orthorhombic Sr2PbTe3 (#71) / r2SCAN+rVV10 / bulk modulus 39 GPa
Rb2PtCl6 (Fm-3m), Ba on Rb's site / r2SCAN+rVV10 with HSE06 band edges (remark: further charges may be stable) / zero phonon line (hole capture at charge 0) 2.12 eV / relaxation energy (hole capture at charge 0) 0.91 eV / mean phonon energy (hole capture at charge 0) 25 meV / lower bound on the Huang Rhys factor (hole capture at charge 0) 35.7 / classical barrier to nonradiative capture (hole capture at charge 0) 0.40 eV / emission peak if radiative (hole capture at charge 0) 1.21 eV
trigonal Mg2NiO3 (#164) / r2SCAN+U and HSE06 / static dielectric constant 10.2
NiSi3P4 (I-42m) / HSE06 + SOC / undoped conductivity over relaxation time (a, 600 K) 0.0027 ×10¹⁸ per Ω m s / undoped conductivity over relaxation time (a, 900 K) 0.096 ×10¹⁸ per Ω m s / undoped conductivity over relaxation time (c, 600 K) 0.0021 ×10¹⁸ per Ω m s / undoped conductivity over relaxation time (c, 900 K) 0.070 ×10¹⁸ per Ω m s
monoclinic Na2SrThS4 (#10) / r2SCAN+rVV10 / mean Bader basin volume (Na) 9.7 Å³ / mean Bader basin volume (Sr) 18.2 Å³ / mean Bader basin volume (Th) 21.0 Å³ / mean Bader basin volume (S) 35.1 Å³
monoclinic Y4Al2O9 / DFT-HSE06 / theoretical band gap 6.04 eV
MgCdPo2 (R3m) / r2SCAN+rVV10 shifted to the HSE06 gap / refractive index at long wavelengths 2.84 / electronic permittivity 8.05 / refractive index at 589 nm 3.08 / birefringence at long wavelengths 0.042 / birefringence at 589 nm 0.013 / onset of direct absorption at 1 per μm 0.95 eV
orthorhombic Pa3Ni4Si4 (#71) / DFT-r2SCAN / theoretical band gap 0.00 eV
La2PtZn (Amm2) / DFT-r2SCAN / nearest neighbours (Pt–Zn) 2.80 Å / nearest neighbours (La–Pt) 3.09 Å / nearest neighbours (La–Zn) 3.13 Å
orthorhombic In5GaBi2 (#55) / r2SCAN+rVV10 / electrons per atom (filled shells, Ga 4p) 1.8 / electrons per atom (filled shells, Bi 6s) 1.8 / band centre from the Fermi level (filled shells, Bi 6s) -10.65 eV / electrons per atom (filled shells, Bi 6p) 2.9 / band centre from the Fermi level (filled shells, Bi 6p) -3.00 eV
tetragonal BaAu2GaAl (#119) / DFT-r2SCAN / field gradient Vzz (Ba) 4.00 ×10²¹ V/m² / field gradient's asymmetry (Ba) 0.00 / quadrupole coupling size (Ba) 22.8 MHz / highest NQR line (Ba) 11.4 MHz / field gradient Vzz (Ga) -1.84 ×10²¹ V/m² / field gradient's asymmetry (Ga) 0.00
GaTi4N3 (P63/mmc) / DFT-r2SCAN / resistivity times mean free path along worst axis 50.8 ×10⁻¹⁶ Ω m²
rhombohedral Mg2ScCr3S8 (#166), at 600 kelvin / DFT-r2SCAN / frequency below which heat is carried in 100 nm grains (50%) 75 cm-1 / frequency below which heat is carried in 100 nm grains (90%) 202 cm-1
rhombohedral GaAlO2(01-12) surface (#166), top layer O, then GaAl / DFT-r2SCAN / tensile surface stress averaged over directions 1.3 N/m
rhombohedral Rb2LiGaF6 (#166) / DFT-r2SCAN / distance to the next valence band 0.02 eV
cubic NiAsSe (#198) / DFT-r2SCAN / mean Bader charge (Ni) 0.28 e / mean Bader charge (As) 0.12 e / mean Bader charge (Se) -0.40 e
La2MnO4 (I4/mmm) / DFT-HSE06 / magnetic moment 0.00 μB per atom
monoclinic CdAl4Sb4S (#8) / r2SCAN+rVV10 / volume 28.2 Å³ per atom
KAs8O12(AsF6) (Pmmm) / DFT-HSE06 / theoretical least direct gap 5.33 eV / theoretical band gap with spin-orbit coupling 5.30 eV / density 2.97 g/cm³ / energy above competing phases 50 meV/atom
monoclinic BaTeS2O8 (#12) / DFT-r2SCAN / electron effective mass 1.60 electron masses
cubic CoRuZnGe (#216) / DFT-r2SCAN / unscreened plasma energy of free electrons 4.92 eV / lowest plasmon 20.47 eV / plasmonic quality −ε1/ε2 at 633 nm 0.19 / sunlight absorbed by an opaque piece 42 % / daylight through a 10 nm film 29 % / mean interband ε2 from 800 to 2500 nm 29
tetragonal MgIrGa (#107), under biaxial strain of +2% in the (001) plane, other dimensions fixed / DFT-r2SCAN / mean distance to the nearest neighbour 2.664 Å / shortest distance from Ga to its first shell of neighbours 2.607 Å
ZrSe5 (Cmcm), sheet, 2 layers / PET-OMAD-S+D3(BJ) (machine-learned potential) / cleavage energy 0.57 J/m²
trigonal CsKCeF6 (#163) / r2SCAN shifted to the HSE06 gap / onset of direct absorption at 1 per μm 5.79 eV / theoretical onset above band gap 0.26 eV / onset of direct absorption at 10 per μm 6.03 eV / direct absorption at 589 nm 0.00 per μm / efficiency of an ideal solar cell 0.5 μm thick by direct absorption 0.0 %
trigonal CsK2Sc(PO4)2 (#164), hole transport / HSE06 + SOC / highest power factor over relaxation time (300 K) 24 ×10¹⁰ W/(m K² s) / highest power factor over relaxation time (600 K) 30 ×10¹⁰ W/(m K² s) / highest power factor over relaxation time (900 K) 29 ×10¹⁰ W/(m K² s)
rhombohedral Y2SiTe (#166) / Boltzmann equation in r2SCAN+rVV10 (remark: without scattering by electrons; metallic, and in good metals electrons carry most of the heat; the lattice part leaves out scattering by electrons, so may be too high) / ratio of the best direction's lattice thermal conductivity to the worst's at 300 K by the Boltzmann equation in r2SCAN 1.08 / lattice thermal conductivity in its worst direction at 300 K by the Boltzmann equation in r2SCAN 14.68 W/(m K) / mean lattice thermal conductivity at 300 K by the Boltzmann equation in r2SCAN 15.09 W/(m K) / mean lattice thermal conductivity in r2SCAN with dispersion forces at 300 K in grains of 20 nm 4.92 W/(m K)
tetragonal MgBeS2 (#122), point defect Be_{Mg} / DFT-HSE06 / transition level above valence band (+2/0) 0.20 eV / transition level below conduction band (+2/0) 3.99 eV
monoclinic PdIn2Se4 (#14) / r2SCAN+rVV10 / magnetic moment 0.00 μB per atom
orthorhombic PtGeSe (#29) / DFT-r2SCAN / band gap's slope at 300 K (by thermal expansion) -0.09 meV/K / band gap's zero point shift (by thermal expansion) -13 meV / band gap's shift at 300 K (by thermal expansion) -32 meV
triclinic C4H5N3Se (#2) / HSE03+SOC / theoretical smallest direct gap 4.348 eV / hole mass (harmonic mean over directions) 3.465 m_e
hexagonal PrAuSn (#186) / DFT-r2SCAN / shear modulus 41.8 GPa / Young's modulus 107 GPa / Poisson ratio 0.28 / density 9.92 g/cm³ / hydrostatic bulk modulus 77.3 GPa / universal anisotropy index 0.35
hexagonal TbInO3 (#185) / RPBE / lattice constant a 6.436 Å / lattice constant c 12.479 Å; vs lab value: a = 6.309, c = 12.307 Å (273 K, diffraction)